KNaZrSe3 [C2/c, No. 15]
functional: r2SCAN+rVV10
electron DOS mass mde: 2.0 m0
electron effective density of states (Nc) at 300 K: 7e+19 cm⁻³
spacing of the two lowest CBs: 0.49 eV
hole eff. mass: 0.80 m0
hole DOS effective mass: 0.81 m0
effective DOS Nv (T = 300 K): 1.8e+19 cm⁻³

Rb2LiVO4 [Cmc21], at 300 K
functional: r2SCAN
median heat-carrier speed: 1.8 km/s

ZnSnF4 [P-1]
functional: r2SCAN
strongest IR peak position: 391 1/cm
band strength A of the most intense IR absorption: 270 km/mol
total infrared intensity: 1888 km/mol
largest ωLO among the polar modes: 503 1/cm

Na6CdCl8 [Fm-3m]
functional: r2SCAN shifted to the HSE06 gap
n(0): 1.62
high-frequency dielectric constant ε∞: 2.62
index of refraction at 589 nm: 1.64
V-number: 45
direct absorption edge (α = 1 μm⁻¹): 5.90 eV
theoretical E_onset − Eg: 0.30 eV

La8Ir5Cu [I-4]
functional: r2SCAN
Fermi-level density of states g(EF) in the presence of SOC: 0.27 per eV per atom
SOC-corrected cohesive energy: 5.41 eV atom⁻¹

BeCdGe2P4 [I-4], Be vacancy, in the growth that favours it most
functional: r2SCAN with HSE06 band edges
remark: further charges may be stable
defect formation energy ΔHD,q (q = +1, EF = EV): 1.38 eV
defect formation energy ΔHD,q (q = 0, EF = EV): 1.55 eV
defect formation energy ΔHD,q (q = -1, EF = EV): 2.50 eV
defect formation energy ΔHD,q (q = -2, EF = EV): 2.97 eV

bismuth oxyselenide (Bi2O2Se) [I4/mmm, No. 139]
functional: r2SCAN
electron effective mass m*: 0.20 m0
experiment: electron mass 0.37 m_e (along c)

Y3HgCd3Ga2 [P-62m, No. 189]
functional: r2SCAN
Y 4d partial density of states at the Fermi level per eV per Y atom: 0.53
Hg 5d partial density of states at the Fermi level per eV per Hg atom: 0.009
Cd 4d partial density of states at the Fermi level per eV per Cd atom: 0.009
Ga 4s partial density of states at the Fermi level per eV per Ga atom: 0.006
Ga 4p partial density of states at the Fermi level per eV per Ga atom: 0.28

CaMnF5 [C2/c, No. 15]
functional: r2SCAN+U
antiferromagnetic ordering temperature: 13 K
mean-field estimate of the ordering temperature: 84 K
ΘCW: -82 K
bandwidth of the spin-wave dispersion: 11 meV
speed of the fastest magnons: 6.4 km/s
slowest magnon speed: 0.31 km/s

MgCu2-type CePt2
functional: BLYP
ΔEf: -1.09 eV atom⁻¹

CsInTe2 [I-4m2, No. 119], carriers: both
functional: HSE06
HSE06 electron effective mass along the lightest direction: 0.18 m0
HSE06 electron effective mass along the heaviest direction: 0.19 m0
assured HSE06 electron DOS effective mass: 0.18 m0
HSE06 Fermi surface complexity factor for electrons: 0.9
assured HSE06 conduction-band complexity factor: 0.9
smallest HSE06-calculated vertical energy difference between the electron band and the next band near the CB edge: 1.35 eV

GaSe2 [P1, No. 1], Sb_Se, 1a site (0.4, 0.49, 0.43), most favorable growth conditions for the defect
functional: r2SCAN+rVV10 with HSE06 band edges
defect formation energy at mid-gap: 1.16 eV

AgCuCdGeSe4 [I-4, No. 82], Sr_Ag, in the growth regime where the defect forms most readily
functional: r2SCAN+rVV10 with HSE06 band edges
remark: further charges may be stable
defect formation energy ΔHD,q (q = +1, EF = EV): 1.14 eV
defect formation energy ΔHD,q (q = 0, EF = EV): 1.95 eV

Bi2CdO4 [I41/amd]
functional: r2SCAN
NN Bi–O separation: 2.06 Å
NN Cd–O separation: 2.25 Å

Zr6FeBi2 [P-62m, No. 189]
functional: r2SCAN
bulk modulus B: 104 GPa

LiMnP2S6 [C2/c, No. 15]
functional: r2SCAN+rVV10
net magnetization: 0.00 μB/atom